DFT results

We ran optB88-vdW on rhombohedral ordered Mg$_{0.5}$Zn$_{0.5}$Se [R3m] and found that its calculated minimum direct band gap is 1.576 eV.

When triclinic MgGaAlSeS$_{2}$Te [P1] ((001)-plane biaxial strain: +1.6%) is calculated with r2SCAN+SOC, the calculated minimum direct band gap is 2.510 eV.

When a (10$\bar{1}$1)-oriented surface of trigonal Ba$_{2}$SeH$_{2}$ [P$\bar{3}$m1] (10.4-Å-thick slab) is calculated with HSE06, the calculated minimum direct band gap is 2.860 eV.

We ran N12 on rhombohedral CdSn$_{3}$S$_{4}$ [R$\bar{3}$m] (at the lattice parameters of CdSn$_{3}$Se$_{4}$) and found that its calculated minimum direct band gap is 0.423 eV.

We ran evGW0@r2SCAN on rhombohedral Y$_{2}$In$_{2}$GaN$_{5}$ [R$\bar{3}$m] and found that its calculated minimum direct band gap is 2.120 eV.

When rhombohedral Ag$_{3}$LuBr$_{6}$ [R3] (at the lattice parameters of Na$_{3}$LuBr$_{6}$) is calculated with TASK, the calculated minimum direct band gap is 3.674 eV.

When orthorhombic discandium trisulfide [Fddd] (at 0.5 gigapascals) is calculated with HSE06, the calculated minimum direct band gap is 2.005 eV and the orientationally averaged effective hole mass (harmonic average) is 0.456 m_0. Experimentally, Sc2S3 (Fddd) at ambient pressure has a band gap of 2.8 eV.

When trigonal ordered Cd$_{0.75}$Zn$_{0.25}$S$_{0.5}$Te$_{0.5}$ [P3m1] (at 1.5 gigapascals) is calculated with HSE06, the calculated minimum direct band gap is 0.989 eV.

When tetragonal SrZnSi$_{2}$N$_{4}$ [I$\bar{4}$] (at the lattice parameters of CaZnSi$_{2}$N$_{4}$) is calculated with rMGGAC, the calculated minimum direct band gap is 3.130 eV.

When monoclinic Al$_{3}$BNP$_{3}$ [Cm] (at 4 gigapascals) is calculated with MS2, the calculated minimum direct band gap is 0.610 eV.

We ran HSE06 on the (001) surface of B-Ta2O5 [C2/c] (8.1 Å film) and found that its calculated minimum direct band gap is 4.567 eV. In experiments on bulk Ta2O5 (Amm2), the band gap is 4.0 eV (powder, diffuse reflectance).

We ran B3LYP on CaGa2Se2Te2 [Cccm] (+3.6% biaxial strain in the (001) plane) and found that its calculated minimum direct band gap is 2.206 eV.

We ran HSE06 on Rb3K2AgSb2 [R-3m] and found that its calculated minimum direct band gap is 1.579 eV.

When monoclinic ordered SrSi$_{0.5}$Ge$_{0.5}$O$_{3}$ [P2$_{1}$] is calculated with PBE0, the calculated minimum direct band gap is 6.695 eV.

We ran HSE06 on orthorhombic BaSrCdSb$_{2}$ [Cmc2$_{1}$] and found that its calculated minimum direct band gap is 1.170 eV and its orientationally averaged effective hole mass (harmonic average) is 0.249 m_0.

We ran LDA on triclinic InBr$_{2}$Cl [P1] and found that its calculated minimum direct band gap is 2.610 eV.

We ran GAM on trigonal NaBaLaBr$_{6}$ [P3] (remark: doubtful) and found that its calculated minimum direct band gap is 1.770 eV.

We ran mBEEF on Al2CO [I-42d] (+2% uniaxial strain along [100]) and found that its calculated minimum direct band gap is 2.833 eV.

We ran HSE06 on RbLiPbF6 [P312] and found that its calculated minimum direct band gap is 5.808 eV.

We ran rMS-RPBEl on monoclinic ordered ZnS$_{0.5}$Se$_{0.25}$Te$_{0.25}$ [Pm] ((001)-plane biaxial strain: -2.4%) and found that its calculated minimum direct band gap is 0.874 eV.

We ran HISS on monoclinic C$_{16}$H$_{8}$Br$_{2}$P$_{2}$O$_{2}$ [P2$_{1}$/c] (remark: doubtful: the cells may differ in a second way, such as a distortion that only some of them made, so their differences needn't come from the stated change) and found that its calculated minimum direct band gap is 1.691 eV and its orientationally averaged effective hole mass (harmonic average) is 0.645 m_0.

When orthorhombic ordered Cs$_{0.5}$Rb$_{0.5}$NaTiO$_{3}$ [Amm2] (uniaxial strain ∥ [100]: +3.6%) is calculated with PBE0-1/3, the calculated minimum direct band gap is 6.922 eV.

When c-diindium trioxide is calculated with HSE06, the calculated minimum direct band gap is 2.601 eV. In the lab, it shows a band gap of 2.8 eV (cubic).

When rhombohedral BaSrAsI [R3m] is calculated with r2SCAN, the calculated minimum direct band gap is 1.721 eV.

When rhombohedral KHSe [R3m] is calculated with WC, the calculated minimum direct band gap is 2.602 eV.

When tetragonal ordered Mg$_{0.5}$Zn$_{0.5}$O [P4/mmm] is calculated with r2SCAN0, the calculated minimum direct band gap is 5.914 eV. In experiments on Mg0.5Zn0.5O (alloy, P63mc), the band gap is 4.5 eV (film).

When AlSnRbF6 [P1] (in the CsSnAlF6 lattice) is calculated with r2SCAN (remark: doubtful), the calculated minimum direct band gap is 5.459 eV.

When triclinic C$_{10}$H$_{15}$N$_{3}$O$_{8}$ [P1] (at 2 gigapascals) is calculated with rVV10, the calculated minimum direct band gap is 4.110 eV.

When tetragonal Rb$_{2}$CdGeSe$_{4}$ [I$\bar{4}$] is calculated with GW (G0W0 from r2SCAN), the calculated minimum direct band gap is 2.998 eV and the median energy of optical excitations is 6.709 eV.

When monoclinic LaYTa$_{2}$O$_{8}$ [C2] (+2% (001) biaxial strain, out-of-plane dimension fixed) is calculated with HSE06@PBE, the calculated minimum direct band gap is 6.157 eV.

When wurtzite lanthanum mononitride is calculated with HSE06, the calculated minimum direct band gap is 2.452 eV.

When CaCdAsH [P63mc] (+0.5% uniaxial strain along [11-20]) is calculated with B1WC, the calculated minimum direct band gap is 2.035 eV, the total energy per atom referenced to zero strain is 0.119 meV per atom and the σ$_{uniaxial}$ (tensile > 0) is 0.442 GPa.